wurtzite-stannite Cu2GeS4Zn (Pmn2_1) was studied in r²SCAN+rVV10 with independent particles and HSE06's gap, at long wavelengths, where its independent-particle birefringence Δn in the long-wavelength limit equals 0.112 and its n(0) (IPA) equals 2.64. In the lab, Cu2GeS4Zn (I-4) shows a refractive index of 2.65 (at 886 nm, variable-angle spectroscopic ellipsometry). cubic MgMo2O4 (Fd-3m) was studied in r²SCAN+U with independent particles and r²SCAN+U's gap, at long wavelengths, where its independent-particle birefringence Δn in the long-wavelength limit equals 0.009 and its n(0) (IPA) equals 2.14. Within r²SCAN with independent particles and HSE06's gap, at long wavelengths, orthorhombic Ga6S4Se5 (Pmmn) is found to have an independent-particle birefringence Δn in the long-wavelength limit of 0.098 and a n(0) (IPA) of 2.43.